| Formula | Space group | System | Method | Result | measured |
|---|---|---|---|---|---|
| YMg3Au4 | P4/mmm | - | r2SCAN | shear modulus G 31.2 GPa; Young's modulus E 84.0 GPa; Poisson's coefficient ν 0.35; crystallographic density D$_x$ 10.3 g/cm^3; modulus of hydrostatic compression 90.4 GPa; A^U 0.53 | - |
| cristobalite-type GeO$_2$ | P4$_1$2$_1$2, tetragonal | uniaxial [100] strain of +1.5% | PBEsol | wavenumber of the lowest-lying optical phonon at the Brillouin zone centre (negative if imaginary) 67.72 cm^-1; direction-averaged optical dielectric constant 2.963; static refractive index n(0) averaged over directions 1.721 | unstrained GeO2 (P42/mnm): electronic permittivity = 4.1 (in the basal plane); unstrained GeO2 (amorphous): refractive index = 1.6 |